CaPbS2 (P4/mmm) | DFT-PBEsol | theoretical band gap 0.52 eV
SnGeOF2 (C2/m) | rev-vdW-DF2 | volume 17.9 Å³ per atom
Ca3NSb (Pm-3m) | DFT-PBEsol | elastic constant C44 52.64 GPa | Poisson's ratio (Hill average) 0.167 | longitudinal speed of sound in a polycrystal 5.902 km/s | transverse speed of sound in a polycrystal 3.731 km/s | elastic Debye temperature 435.1 K
MgC2 (P42/mnm) | DFT-HSE06 | theoretical least direct gap 4.01 eV | density 2.10 g/cm³ | energy above competing phases 408 meV/atom [expt.: density 2.07 g/cm³ (tetragonal)]
rock-salt CaTe (Fm-3m), under biaxial strain of +2% in the (001) plane, other dimensions fixed | HSE06@PBE | theoretical band gap 2.44 eV [expt.: unstrained CaTe (Fm-3m): optical gap 4.1 eV]
LiFeO2 (Fd-3m) | r²SCAN+U | volume 9.1 Å³ per atom
Rh2VSn (Fm-3m) | DFT-r2SCAN | largest atomic moment 1.87 μB | magnetisation 0.56 T | size of the spin polarisation at Fermi level 59 % | lead of parallel spins over the best other order 66 meV per magnetic atom
W4Ni3 (Fmm2) | revPBE | density of states within about 0.2 eV of the Fermi level 0.840 states/eV per atom
MgNbI6 (F222) | r²SCAN+rVV10 | net moment 0.00 μB per atom
RbYS2 (R-3m) | PBEsol on HSE06 bands with spin–orbit coupling | electron mobility at 300 K (mean over directions) 34.94 cm²/(V s) | electron mobility at 300 K (in the basal plane) 38.12 cm²/(V s) | electron mobility at 300 K (along c) 28.57 cm²/(V s) | electron mobility at 300 K (in the strained plane, on average) 38.12 cm²/(V s) | electron mobility at 300 K (normal to the strained plane) 28.57 cm²/(V s)
VReO6 (P21) | r²SCAN+rVV10 | theoretical band gap 1.84 eV
AgHgNO3 (P-6m2) | HSE06+D3 | theoretical band gap 2.48 eV
CsCl-type ScCd | DFT-PBE | density of states within about 0.2 eV of the Fermi level 1.084 states/eV per atom | mean Fermi velocity 3.216 10⁵ m/s
FeB (Cmcm) | DFT-r2SCAN | energy of formation -0.27 eV per atom [expt.: FeB (Pnma): formation enthalpy -17 kcal/mol (298 K)]
Sn4SbAs3 (Pm-3m) | DFT-PBEsol | theoretical band gap 0.00 eV
Bi2Ge7Te10 (R3m) | DFT-HSE06 | theoretical band gap 0.10 eV
W2RuAl5 (P4/mmm) | PET-MAD-S 1.6 (machine-learned potential) | elastic constant C44 83.33 GPa | Poisson's ratio (Hill average) 0.292 | longitudinal speed of sound in a polycrystal 5.656 km/s | transverse speed of sound in a polycrystal 3.064 km/s | elastic Debye temperature 414.8 K
MgHgIn (I4mm) | DFT-r2SCAN | net moment 0.00 μB per atom
InGaSe2 (R3m), two-dimensional structure, 1-layer slab | PET-OMat-S+D3(BJ) (machine-learned potential) | cleavage energy 0.30 J/m²
Li3IrPd2 (P-6m2) | DFT-r2SCAN | energy of formation -0.35 eV per atom
Ca2AuBi (Fm-3m) | DFT-r2SCAN | density 7.43 g/cm³
Tl2TaF6 (F-43m) | DFT-r2SCAN | density 3.99 g/cm³ | cohesive energy 4.52 eV/atom | states at Fermi level 0.54 per eV per atom
LiFeAs2O7 (C2) | r²SCANh | band gap by r2SCANh 3.74 eV | excess of the least direct gap over the band gap by r2SCANh 0.02 eV
BaMg3In (I4mm) | DFT-r2SCAN | density 3.48 g/cm³ | energy above competing phases 62 meV/atom | cohesive energy 2.12 eV/atom | states at Fermi level 0.57 per eV per atom
RbAsO2 (I-4), temperature: 300 | DFT-r2SCAN | free path beyond which half of the heat is carried at 300 K by the Boltzmann equation in r2SCAN 15.8 nm
koettigite (Zn3(AsO4)2·8H2O) | r²SCAN+rVV10 | net moment 0.00 μB per atom
IrRhPt2 (P3m1) | DFT-r2SCAN | bulk modulus 291 GPa
TlUVO6 (P21/c) | DFT-r2SCAN | theoretical band gap 1.77 eV
Be (P63/mmc) | DFT-PBEsol | resistivity times mean free path, ρλ (along c) 23.29 10⁻¹⁶ Ω m²
LiAgO2 (Imm2) | r²SCAN+rVV10 | volume 12.1 Å³ per atom
Li4Mg2Pt3Ge3 (P3m1) | DFT-r2SCAN | width of the clear window above the lowest plasmon 0.00 eV | width of the hyperbolic range of photon energy 0.00 eV | chroma C* 53 | lightness L* 77 | redness a* 20 | yellowness b* 49
YScAl2O6 (R3) | DFT (LDA) | volume 10.2 Å³ per atom